DFT results

* tetragonal CeZn11 intermetallic (I4_1/amd): DFT-r2SCAN nearest neighbours (Zn–Zn) 2.57 Å, nearest neighbours (Ce–Zn) 3.25 Å
* orthorhombic nickel palladium rhodium sulfide NiPdRhS4 (Imma): DFT-r2SCAN absorption of a small sphere in water (400 to 700 nm) 15 μm²/μm³, absorption of a small sphere in water (700 to 1350 nm) 6.7 μm²/μm³
* monoclinic lanthanum scandium indium telluride La2ScIn3Te6 (Cm): TM (remark: doubtful) mean electron effective mass 0.56 electron masses
* Zn2FeSbO6 (R3): r2SCAN+U isochoric specific heat at 298 K 0.476 J/(g K)
* tetragonal Li3PO4 (lithium phosphate) (I-42m): DFT-PBEsol lowest optical phonon at the zone centre (negative if imaginary) 240.2 cm⁻¹, mean electronic relative permittivity 2.589, long-wavelength refractive index (mean over directions) 1.609, birefringence (extraordinary less ordinary index) 0.006 [experimental value: Li3PO4 (Pmn21): refractive index 1.558 (at 589 nm, middle principal value, optical mineralogy)]
* orthorhombic barium silver phosphide BaAg2P4 (Fddd): DFT-HSE06 computed band gap 0.00 eV
* MgPd4In3 (I4/mmm): DFT-r2SCAN interband ε2 (0.5 eV) 25, interband ε2 (0.75 eV) 7.6, interband ε2 (1 eV) 3.2, interband ε2 (1.25 eV) 1.8, interband ε2 (1.5 eV) 1.3, interband ε2 (2 eV) 2.7
* tetragonal CaTiVIr2 intermetallic (I-4m2), Ir-193 Mossbauer data: DFT-r2SCAN isomer shift against Ir metal (Ir) 3.00 mm/s